KO3 (I4/mcm) (pH: 7) was studied in a Pourbaix diagram (r2SCAN, with tabulated energies of ions and oxides), where its driving force to decompose in water at pH 7 and 1.23 V equals 0.46 eV per atom, its share of its atoms other than O and H that dissolve or leave as gas at pH 7 and 1.23 V equals 100 % and its volume of the solids with oxygen that it turns into at pH 7 and 1.23 V, over its own equals 0.0.